ordered LuAs0.25P0.75 (space group Pm-3m) by DFT-PBEsol (remark: doubtful) => formation enthalpy -1.6 eV/atom
ZrNiZn (space group P-62m) by DFT (r2SCAN) => PDOS(E$_F$) of zirconium 4d orbitals per eV per atom of Zr 0.96, PDOS(E$_F$) of nickel 3d orbitals per eV per atom of Ni 0.39, PDOS(E$_F$) of zinc 3d orbitals per eV per atom of Zn 0.014
hexagonal Co$_3$N by DFT (r2SCAN) => vib. free energy (50 K) 53 meV/atom, vib. free energy (100 K) 51 meV/atom, vib. free energy (200 K) 40 meV/atom, vib. free energy (298 K) 19 meV/atom, vib. free energy (600 K) -81 meV/atom, vib. free energy (1000 K) -271 meV/atom
hafnium zinc silicide Hf$_3$ZnSi$_3$ (space group C2/m, no. 12), (001) facet by DFT (r2SCAN) => workfunction 4.8 eV
Y$_5$Si$_2$Te$_2$ (space group Cmce, no. 64) by r2SCAN+rVV10 => PDOS(E$_F$) of yttrium 4d orbitals per eV per atom of Y 0.94, PDOS(E$_F$) of silicon 3p orbitals per eV per atom of Si 0.11, PDOS(E$_F$) of tellurium 5s orbitals per eV per atom of Te 0.011, PDOS(E$_F$) of tellurium 5p orbitals per eV per atom of Te 0.059
zinc-blende ZnSe, hydrogen–hydrogen complex (H$_{i}$–H$_{i}$) by hybrid DFT (HSE06) => E$_b$ (Fermi level at the valence band maximum, energy released on pairing) -0.40 eV, E$_b$ (Fermi level in the middle of the gap, energy released on pairing) 1.67 eV, E$_b$ (Fermi level at the conduction band minimum, energy released on pairing) 1.28 eV, E$_b$ (neutral pair from neutral constituents, energy released on pairing) 3.71 eV
B1 NaBr by DFT-PBE => highest phonon frequency as q → 0 including the nonanalytic term 195 cm-1, zone-centre longitudinal optic mode frequency 195 cm-1; vs measured: zone-centre LO phonon 209 cm⁻¹ (infrared reflectivity oscillator fit)
SiP$_2$O$_7$ (space group P6$_3$/m, no. 176) by DFT (r2SCAN) => m$_h$* (ab plane) 5.0 m₀, hole eff. mass (c direction) 1.5 m₀
SrPd(SO4)2 (space group R-3) by DFT (r2SCAN) => elastic constant C$_{15}$ -2.9 GPa
Mg2ZnO3 (space group Cc) by DFT (r2SCAN) (remark: signs depend on the cell's orientation) => SHG coefficient d$_{33}$ 2.46 pm/V, SHG coefficient d$_{12}$ 1.61 pm/V, SHG coefficient d$_{11}$ -1.55 pm/V, SHG coefficient d$_{31}$ -1.16 pm/V, SHG coefficient d$_{32}$ -1.06 pm/V, SHG coefficient d$_{13}$ -0.01 pm/V
FeSi-type ZrSb by DFT (r2SCAN) => reflectance at 450 nm 43 %, reflectance at 550 nm 46 %, reflectance at 633 nm 47 %, reflectance at 650 nm 47 %
Mg$_8$Ir$_2$In intermetallic (space group Cm, no. 8) by DFT (r2SCAN) => electronic density of states at the Fermi level N(E$_F$) 0.36 per eV per atom
Pb$_2$Cd$_2$S$_3$Te (space group Cm, no. 8) by hybrid DFT (HSE06) => lowest zone-centre optic mode frequency (negative when imaginary) -34.93 cm-1
zirconium platinum nickel silicide Zr$_2$PtNiSi$_2$ (space group R3m, no. 160) by mBEEF => average electron effective mass 1.45 m₀
sodium zinc fluoride Na$_3$Zn$_4$F$_{12}$ (space group Im$\bar{3}$, no. 204) by DFT (r2SCAN) => magnetisation μ$_{0M}$ 0.045 T, spin polarization ratio at the Fermi level -38 %
Y3Mg3RhCuAu (space group P-6) by DFT (r2SCAN) => optical absorption per unit volume of a small spherical particle in water between 400 and 700 nm 21 μm²/μm³, optical absorption per unit volume of a small spherical particle in water between 700 and 1350 nm 5.3 μm²/μm³
strontium copper fluoride Sr$_2$CuF$_6$ (space group I4/mmm, no. 139) by r2SCAN shifted to the HSE06 gap => n(E ⊥ c) at 589 nm 1.58, refractive index along the c axis at 589 nm 1.52
gold chromium selenide AuCrSe$_2$ (space group R$\bar{3}$m, no. 166) by hybrid DFT (HSE06) => computed smallest direct band-gap energy E$_g$,dir 2.06 eV, bandgap calculated with spin–orbit coupling (SOC) 0.99 eV
lead titanium oxide PbTiO$_3$ (space group C2/m, no. 12) by r2SCAN+rVV10 => monolayer ionization energy 5.60 eV, χ (monolayer) 2.22 eV, layer thickness between outermost atomic planes 4.61 Å, repeat distance per layer in the bulk 5.75 Å, nearest atom-pair distance across the interlayer gap 2.80 Å
sodium thallium plutonium fluoride NaTlPuF$_6$ (space group P$\bar{3}$1c, no. 163) by r2SCAN+U => modulus of the Pu atomic spin moment with SO coupling 3.36 μB, total spin magnetic moment with spin-orbit coupling 3.86 μB per formula unit
hexagonal SrPd$_5$ (11$\bar{2}$1) covered by orthorhombic Ti$_3$B$_4$ (001) by r2SCAN+rVV10 => W$_{sep}$ 3.80 J m⁻², d$_{min}$ (film–substrate) 2.31 Å, V$_{CPD}$ -0.169 eV
strontium calcium selenide Sr$_2$CaSe$_3$ (space group Immm, no. 71) by r2SCAN+rVV10 => distance to the convex hull 14 meV/atom, cohesive energy 4.72 eV/atom, crystal density 4.33 g/cm^3
Li$_4$CrNbW$_2$O$_{12}$ (space group P1, no. 1) by r2SCAN+U shifted to the HSE06 gap => direct optical absorption onset E$_{onset}$ at 1 μm⁻¹ 3.63 eV, computed optical absorption onset relative to E$_g$ 0.30 eV, direct optical absorption onset E$_{onset}$ at 10 μm⁻¹ 4.09 eV, absorption coefficient at 589 nm from direct transitions 0.00 per μm, ideal PCE at 0.5 μm absorber thickness (direct transitions only) 0.9 %
inverse spinel NiFe2O4 (space group Imma) by hybrid DFT (HSE06) (remark: with a line 96% as strong at 551 cm⁻¹) => ν of the strongest IR band at the HSE06 level 533 cm-1
Al (111) contact to 1L WSi$_2$N$_4$ by r2SCAN+rVV10 => unrelaxed work of separation W$_{sep}$ 0.323 J m⁻², interlayer spacing at the contact 3.53 Å, work function Φ of the contact 4.13 eV, change in E$_{vac}$ after adding the 2D layer -0.473 eV
Cr$_3$RuIr$_4$ intermetallic (space group Pmma, no. 51) by DFT (r2SCAN) => modulus of the Ru atomic spin moment with SO coupling 0.87 μB
tetragonal Ba$_2$HfS$_4$ (001)/tetragonal AlInP$_2$ (001) [zincblende (100)] interface by r2SCAN+rVV10 with HSE06 band edges => barrier height for holes going from the film to the substrate -1.32 eV, barrier height for electrons going from the substrate to the film -1.88 eV
InSeI (space group C2/m, no. 12) by rVV10 (remark: doubtful: it relaxed to a cell whose proportions differ from the given one's by over 8%) => V/N 35 Å³ per atom; vs measured: InSeI (I41/a): volume 36.45 Å³/atom (diffraction)
LiZnN (space group F-43m) by DFT (r2SCAN) => max. thickness-shear k² 1.0 %, largest effective transverse piezoelectric coefficient of a clamped film 0.37 C m⁻², highest piezoelectric harvester figure of merit 1.1 GPa
Sr2Cu2In (space group Immm) by DFT (r2SCAN) => electronic density of states at the Fermi level N(E$_F$) 0.50 per eV per atom
Bi$_3$O$_2$S$_3$ (space group I4/mmm, no. 139) by hybrid DFT (HSE06) => computed smallest direct band-gap energy E$_g$,dir 0.84 eV, bandgap calculated with spin–orbit coupling (SOC) 0.38 eV, computed smallest direct gap including spin–orbit coupling (SOC) 0.38 eV
strontium copper nitride Sr$_4$Cu$_2$N (space group I4/mmm, no. 139) by mTASK => electronic density of states near the Fermi level (within about 0.2 eV) 0.448 states/eV per atom